Computed values

hybrid DFT (HSE06) gives a random alloy of NiW0.75Mo0.25O4 [P2/c] a computed VBM–CBM gap of 3.62 eV.
r2SCAN+D3(BJ)-ATM predicts that Cd3Zn2S4Se [R3m] has a computed lowest direct bandgap of 1.258 eV.
DFT (r2SCAN) gives orthorhombic ZrAgGaAl [Pmmm, #47] (remark: metallic, and in good metals electrons carry most of the heat) a B/G of 1.87, a P-wave velocity VP of 5.27 km s⁻¹, a S-wave velocity VS of 2.95 km s⁻¹, a vm of 3.28 km s⁻¹, a TD of 376 K and a minimal lattice thermal conductivity (k_min) of 0.92 W m-1 K-1.
In the lab, Pd (Fm-3m) shows a volume of 14.75 Å³/atom (diffraction). DFT (r2SCAN) predicts that Pd [Cmcm] (no spin) has an atomic volume of 15.1 Å³/atom.